compound; symmetry; experiment; method; softest optical mode frequency at q = 0 (negative if unstable) [cm^-1]; average high-frequency dielectric constant; isotropically averaged refractive index n(λ → ∞)
titanium dioxide; C2/m; "TiO2 (P42/mnm): electronic permittivity = 6.34 (average over crystal directions); TiO2 (phase not stated): refractive index = 2.58"; DFT-PBEsol; 136.0; 6.172; 2.484